Calculated properties

Q: What does r2SCAN meta-GGA give for Al11MnMg17 (space group Cm)?
A: The formation energy per atom is -0.02 eV/atom.

Q: What does r2SCAN+rVV10 give for a Sb2Se3(100)/ErAuSn(110) junction?
A: The interface separation energy is 1.41 J/m², the minimum interfacial distance is 2.66 Å and the interfacial dipole shift is 0.48 eV.

Task: estimate the RPA@PBEsol result for NiCoFe2 (space group I4/mmm) (remark: doubtful: it includes the strain energy of another functional's geometry).
Answer: formation energy per atom -0.01 eV/atom

Task: estimate the r2SCAN+rVV10 result for Pb3Sb2Te2S4 (space group R-3m).
Answer: cell volume per atom 27.9 Å³ per atom

Task: estimate the r2SCAN meta-GGA result for Sn6Ag5Au (space group P-3m1) (using the AuCu5Sn6 cell parameters).
Answer: average DOS within approximately ±0.4 eV of the Fermi level 0.286 states/eV per atom

Q: What does r2SCAN + SOC give for hole transport in Li2NaBP2O8 (space group P-1)?
A: The maximum power factor divided by relaxation time at 300 K is 6.2 ×10¹⁰ W/(m K² s), the maximum power factor divided by relaxation time at 600 K is 9.8 ×10¹⁰ W/(m K² s) and the maximum power factor divided by relaxation time at 900 K is 10 ×10¹⁰ W/(m K² s).

Q: What does r2SCAN+U give for MnTi3P6O24 (space group R3)?
A: The ρ × λ (worst axis) is 329 ×10⁻¹⁶ Ω m² and the spin polarization of the current is -99 %.

Task: estimate the r2SCAN+rVV10 result for a MoSi2(101)/Ca3BN3(110) junction (remark: this method failed a lab check: work of separation).
Answer: interface separation energy 1.57 J/m²

Q: What does r2SCAN meta-GGA give for the (011) surface plane of CoCu2YBa2O7 (space group Pmmm) (outermost layer O, subsurface CuO)?
A: The work function φ is 4.47 eV.

Task: estimate the r2SCAN meta-GGA result for a neutral Ge vacancy in Ni4La3Ge4 (space group Immm) (Wyckoff position 4j (0.5, 0, 0.2), Ge-rich limit).
Answer: formation energy E_f 2.58 eV

Task: estimate the rVV10 result for AsOF (space group Pna2_1) (uniaxial [001] strain of +1%) (remark: doubtful: it relaxed to a cell whose proportions differ from the given one's by over 8%).
Answer: lowest zone-center optical phonon frequency (negative if imaginary) 55.11 cm^-1

Q: What does HSE06+BSE give for NbGaSr2O6 (space group I4/m)?
A: The binding energy of the lowest Q = 0 exciton is 0.857 eV and the n_BSE(589 nm) is 2.200.

Task: estimate the HSE06 hybrid DFT result for InGaS3 (space group P61) (+2% biaxial strain in the (0001) plane, other dimensions held).
Answer: average nearest-neighbor distance ⟨d_NN⟩ 2.323 Å, minimum first-shell coordination distance d_min of In 2.513 Å and maximum distance from In to its first-shell neighbors 2.679 Å

Q: What does r2SCAN meta-GGA give for Pd2RhFe (space group P4mm)?
A: The saturation magnetisation μ_0M_s is 1.00 T and the spin polarization at the Fermi level is -43 %.

Q: What does HSE06 hybrid DFT give for a vanadium-for-Zn substitution in stannite ZnCu2SiTe4 (space group I-42m) (substituted fraction x = 1/5) (remark: doubtful: the run may have ended in a false, metastable or unconverged electronic or spin state)?
A: The computed widest gap in the density of states around E_F is 0.756 eV, the net spin magnetisation per cell is 1 Bohr magnetons and the maximum site-projected spin moment is 2.252 Bohr magnetons.
When undoped ZnCu2SiTe4 (stannite, I-42m) is measured, the band gap is 1.47 eV (300 K, direct).

Q: What does r2SCAN+rVV10 with HSE06 band edges give for an Al-for-Sn substitution in SnZn2Se4 (space group I-4) (remark: further charges may be stable)?
A: The acceptor ionization energy (0/-1) is 0.33 eV and the (0/-1) CTL below the CBM is 1.45 eV.

Q: What does HSE06 hybrid DFT give for PbSCl (space group C2/m)?
A: The computed bandgap energy is 2.15 eV.

Task: estimate the rSCAN result for ordered In0.75Ga0.25Sb0.25P0.25As0.5 (space group Cm) (remark: doubtful: it includes the strain energy of another functional's geometry).
Answer: formation energy per atom -0.31 eV/atom

Task: estimate the r2SCAN+rVV10 result for P63/mmc K3As(0001) on P63/mmc WSe2(0001).
Answer: interface separation energy 0.358 J/m², minimum interfacial distance 3.36 Å and interfacial dipole shift -1.82 eV

Q: What does r2SCAN meta-GGA give for Zn2SiO4-III (+1% biaxial strain parallel to (010))?
A: The lattice parameter along the a axis is 10.38 Å, the unit-cell edge length b is 6.593 Å, the c is 5.115 Å, the density ρ is 4.227 g/cm^3, the average nearest-neighbor distance ⟨d_NN⟩ is 1.726 Å and the minimum first-shell coordination distance d_min of O is 1.630 Å.
In experiments on Zn2SiO4 (Pnma), a = 10.29, b = 6.671, c = 5.069 Å (synchrotron powder XRD, on the paper's own axes). In experiments on unstrained Zn2SiO4 (willemite, R-3), the density is 4 g/cm³.

Task: estimate the r2SCAN meta-GGA result for Sc2AuAl (space group P4/mmm).
Answer: Sc-3d N(E_F) per eV per Sc atom 0.72, Au-5d N(E_F) per eV per Au atom 0.13 and Al-3p N(E_F) per eV per Al atom 0.28

Task: estimate the r2SCAN meta-GGA result for CuRh4Hf5 (space group P4/mmm).
Answer: CIELAB lightness 74, CIELAB a* 8, b* value 20 and CIE 1976 a,b chroma 22

Q: What does r2SCAN meta-GGA give for Ir2ZrIn (space group I4/mmm)?
A: The 11 component of the elastic stiffness tensor in Voigt notation is 299 GPa, the 12 component of the elastic stiffness tensor in Voigt notation is 156 GPa, the 13 component of the elastic stiffness tensor in Voigt notation is 167 GPa, the 33 component of the elastic stiffness tensor in Voigt notation is 328 GPa, the 44 component of the elastic stiffness tensor in Voigt notation is 108 GPa and the 66 component of the elastic stiffness tensor in Voigt notation is 137 GPa.

Q: What does r2SCAN0 give for Ba3GeS5 (space group Pnma) (geometry optimized at the r²SCAN+rVV10 level)?
A: The computed min. direct gap is 4.22 eV.
Experimentally, it has a band gap of 3.0 eV (orthorhombic, single crystal).

Task: estimate the HSE06 hybrid DFT result for In6P4AsSb (space group C2).
Answer: computed widest gap in the density of states around E_F 0.891 eV and computed energy gap between occupied and unoccupied states 0.891 eV

Q: What does r2SCAN+rVV10 give for a PtSi(100)/Ni3Sn4(20-1) junction?
A: The interface separation energy is 2.64 J/m², the minimum interfacial distance is 2.16 Å and the ΔΦ (film relative to the substrate) is 0.630 eV.

Task: estimate the HSE06 hybrid DFT result for VNb2Mg2O8 (space group C2/c).
Answer: computed bandgap energy 1.98 eV

Q: What does r2SCAN meta-GGA give for Zr4CSb2As (space group P-3m1)?
A: The ρ × λ (worst axis) is 26.5 ×10⁻¹⁶ Ω m².

Q: What does HSE06 hybrid DFT give for RbGeON (space group Pca21)?
A: The computed min. direct gap is 4.31 eV and the computed band gap including spin-orbit coupling is 4.30 eV.

Q: What does HSE06 hybrid DFT give for MgSrBaTeO6 (space group P4/nmm)?
A: The computed bandgap energy is 4.19 eV.

Q: What does r2SCAN meta-GGA give for LaRbTe2O8 (space group C2/c)?
A: The VB1–VB2 splitting is 0.01 eV.

Task: estimate the r2SCAN meta-GGA result for Pt2MgSi (space group I4/mmm).
Answer: basal-plane resistivity scaling figure of merit (ρ_0λ) 11.41 10⁻¹⁶ Ω m² and bulk resistivity × MFP, c direction 6.119 10⁻¹⁶ Ω m²